Ba$_4$Ga$_6$O$_{12}$S (space group I$\bar{4}$3m)
functional: r2SCAN meta-GGA
largest shear thickness coupling k2: 3.0 %
largest clamped film e31f: 0.35 C/m²
largest harvesting figure: 1.3 GPa

Ba$_4$Ir$_3$O$_{10}$ (space group P2$_1$/c)
functional: r2SCAN meta-GGA
bulk modulus: 111 GPa

Zn3Mn6O16 (space group P21)
functional: r²SCAN+U
energy above hull: 104 meV/atom
density: 4.78 g/cm³

CdCl2 (space group R-3m)
functional: HSE06 hybrid DFT
calculated band gap: 4.92 eV
measured: band gap = 6.4 eV (single crystal, near-normal-incidence reflectance)